{"compound": "Ir1 Pd1 Sn2 Sr1", "space_group": "P4/nmm", "method": "r²SCAN", "ρ [g cm⁻³]": 9.06}
{"compound": "Pd3Te4", "space_group": "R-3m", "method": "r²SCAN+rVV10", "ρ [g cm⁻³]": 8.46, "energy above the convex hull of competing phases [meV per atom]": 32, "cohesive energy per atom [eV/atom]": 3.67, "DOS at the Fermi level [per eV per atom]": 0.38}
{"compound": "Fe2SeS2", "space_group": "C2/c", "method": "r²SCAN+rVV10", "ρ [g cm⁻³]": 4.51, "energy above the convex hull of competing phases [meV per atom]": 85, "cohesive energy per atom [eV/atom]": 4.16, "DOS at the Fermi level [per eV per atom]": 0.31}
{"compound": "Mg3 N3 Sc1", "space_group": "R3̄m", "method": "r²SCAN", "ρ [g cm⁻³]": 3.14, "energy above the convex hull of competing phases [meV per atom]": 92, "cohesive energy per atom [eV/atom]": 4.55}
{"compound": "a-GaGeAsTe (atomic ratio Ga:Ge:As:Te = 15:9:20:56)", "method": "r²SCAN+rVV10", "remark": "a learned potential made the glass", "mass density [g cm⁻³]": 5.29}
{"compound": "MgPt5Si", "space_group": "P4/mmm", "method": "r²SCAN", "ρ [g cm⁻³]": 15.88, "energy above the convex hull of competing phases [meV per atom]": 11, "cohesive energy per atom [eV/atom]": 5.65, "DOS at the Fermi level [per eV per atom]": 0.60}
{"compound": "Mn1 Na1 Nd3 O12 Ti3", "space_group": "P1", "method": "r²SCAN+U", "ρ [g cm⁻³]": 5.87, "energy above the convex hull of competing phases [meV per atom]": 7}
{"compound": "Cd1 Cs3 N1 O5", "space_group": "P1̄", "method": "r²SCAN", "ρ [g cm⁻³]": 4.53, "cohesive energy per atom [eV/atom]": 3.33}
{"compound": "Nb2 Pd1 Te6", "space_group": "P3̄1m", "system": "NM calculation", "method": "r²SCAN+rVV10", "ρ [g cm⁻³]": 7.11, "cohesive energy per atom [eV/atom]": 4.01, "DOS at the Fermi level [per eV per atom]": 0.777}
{"compound": "Li4RhAu6Ge6", "space_group": "Im-3m", "method": "GGA-PBEsol", "ρ [g cm⁻³]": 10.37, "energy above the convex hull of competing phases [meV per atom]": 12, "DOS at the Fermi level [per eV per atom]": 0.29}
{"compound": "Mn₂GaC MAX phase", "experimental value": "density 6.96 g/cm³ (theoretical density from lattice parameters)", "method": "r²SCAN", "ρ [g cm⁻³]": 7.05, "energy above the convex hull of competing phases [meV per atom]": -15, "cohesive energy per atom [eV/atom]": 4.40, "DOS at the Fermi level [per eV per atom]": 0.39}
{"compound": "a-GeTeSe (atomic ratio Ge:Te:Se = 31:56:13)", "method": "r²SCAN+rVV10", "remark": "a learned potential made the glass", "mass density [g cm⁻³]": 5.25}
{"compound": "a-Al₂₃Si₁₄.₁O₆₂.₈", "method": "r²SCAN+rVV10", "remark": "a learned potential made the glass", "mass density [g cm⁻³]": 2.728, "Young's modulus E [GPa]": 107, "mean cation coordination number": 4.27, "mean bond length ⟨d⟩ [angstrom]": 1.736, "energy of formation [eV/atom]": -3.08}
{"compound": "Cu2 Mg3 Pb1", "space_group": "P4/mmm", "method": "r²SCAN", "ρ [g cm⁻³]": 6.030, "mean NN distance [angstrom]": 2.803, "a [angstrom]": 3.208, "unit-cell edge length c [angstrom]": 10.90, "average distance from the Pb site to its 12 nearest neighbors [angstrom]": 3.278}
{"compound": "Cu7 Se4", "space_group": "Pnma", "method": "r²SCAN", "ρ [g cm⁻³]": 6.66, "energy above the convex hull of competing phases [meV per atom]": 33, "cohesive energy per atom [eV/atom]": 3.54, "DOS at the Fermi level [per eV per atom]": 0.37}
{"compound": "Mn5 O14 Si4", "space_group": "P1̄", "method": "r²SCAN+U", "ρ [g cm⁻³]": 3.48, "energy above the convex hull of competing phases [meV per atom]": 60}
{"compound": "Hf1 Mg2 O6 Ti1", "space_group": "R3̄", "method": "r²SCAN+U", "ρ [g cm⁻³]": 5.67, "energy above the convex hull of competing phases [meV per atom]": 42}
{"compound": "rucklidgeite (PbBi₂Te₄)", "experimental value": "density 7.92 g/cm³ (trigonal), a = 4.436, c = 41.636 Å (X-ray diffraction)", "method": "r²SCAN+rVV10", "ρ [g cm⁻³]": 7.749, "mean NN distance [angstrom]": 3.132, "a [angstrom]": 4.443, "average distance from the Pb site to its 6 nearest neighbors [angstrom]": 3.221}
{"compound": "a-Zr₂₆.₄Y₅.₆La₂.₈O₆₅.₃", "method": "r²SCAN+rVV10", "remark": "a learned potential made the glass", "mass density [g cm⁻³]": 5.518, "Young's modulus E [GPa]": 132.111, "mean cation coordination number": 6.554, "mean bond length ⟨d⟩ [angstrom]": 2.195, "energy of formation [eV/atom]": -3.719}
{"compound": "Ge1 Li1", "space_group": "I4₁/amd", "experimental value": "Ge1 Li1 (I41/a): density 3.75 g/cm³", "method": "r²SCAN", "ρ [g cm⁻³]": 4.21, "energy above the convex hull of competing phases [meV per atom]": 34, "cohesive energy per atom [eV/atom]": 3.00, "DOS at the Fermi level [per eV per atom]": 0.20}
{"compound": "Ba1 Cr2 O5 Pb1", "space_group": "P1̄", "method": "r²SCAN+U", "ρ [g cm⁻³]": 6.50, "energy above the convex hull of competing phases [meV per atom]": 26}
{"compound": "Bi2 O6 Pb1 Ti1", "space_group": "R3", "method": "HSE", "ρ [g cm⁻³]": 8.192, "mean NN distance [angstrom]": 2.079, "a [angstrom]": 5.902, "unit-cell edge length c [angstrom]": 15.50, "average distance from the Ti site to its 6 nearest neighbors [angstrom]": 2.018}
{"compound": "Hg1 O3 Re1", "space_group": "Pmma", "system": "NM calculation", "method": "r²SCAN+rVV10", "ρ [g cm⁻³]": 9.19, "cohesive energy per atom [eV/atom]": 4.85, "DOS at the Fermi level [per eV per atom]": 0.20}
{"compound": "Al1 Cs1 Se2", "space_group": "C2/c", "method": "SCAN", "ρ [g cm⁻³]": 3.84}
{"compound": "a-Ti₂₁.₇Hf₉.₃Mg₃.₄O₆₅.₅", "method": "r²SCAN+rVV10", "remark": "a learned potential made the glass", "mass density [g cm⁻³]": 5.578, "Young's modulus E [GPa]": 128.390, "mean cation coordination number": 5.837, "mean bond length ⟨d⟩ [angstrom]": 2.003, "energy of formation [eV/atom]": -3.398}
{"compound": "amorphous Ga20S44Se36", "method": "r²SCAN+rVV10", "remark": "a learned potential made the glass", "mass density [g cm⁻³]": 3.52}
{"compound": "N1 O15 W6", "space_group": "P2/m", "method": "r²SCAN", "ρ [g cm⁻³]": 7.67, "energy above the convex hull of competing phases [meV per atom]": 33, "cohesive energy per atom [eV/atom]": 6.47, "DOS at the Fermi level [per eV per atom]": 0.22}
{"compound": "a-Sn₂₄.₃Si₃.₆W₂.₆In₂.₃O₆₇.₂", "method": "r²SCAN+rVV10", "remark": "a learned potential made the glass", "mass density [g cm⁻³]": 6.095, "Young's modulus E [GPa]": 112, "mean cation coordination number": 5.52, "mean bond length ⟨d⟩ [angstrom]": 2.018, "energy of formation [eV/atom]": -1.89}
{"compound": "AgMg31O32", "space_group": "P4/mmm", "method": "r²SCAN0", "ρ [g cm⁻³]": 3.86, "energy above the convex hull of competing phases [meV per atom]": 25}
{"compound": "Nb1 Rh1", "space_group": "Pmma", "method": "r²SCAN", "ρ [g cm⁻³]": 10.3}
{"compound": "Ba5 Y1", "space_group": "P4/mmm", "method": "r²SCAN", "ρ [g cm⁻³]": 3.60}
{"compound": "Mn1 Nb8 S8 Ta7", "space_group": "P4mm", "method": "vdW-DF3-opt2", "ρ [g cm⁻³]": 9.71, "energy above the convex hull of competing phases [meV per atom]": 67, "DOS at the Fermi level [per eV per atom]": 0.68}